According to GGA-PBEsol, Pt (platinum) [No. 225] (+1.5% [110] uniaxial strain) has a calculated band gap of 0.00 eV. In experiments on unstrained Pt (Fm-3m), the band gap is 0 eV (a metal, no gap).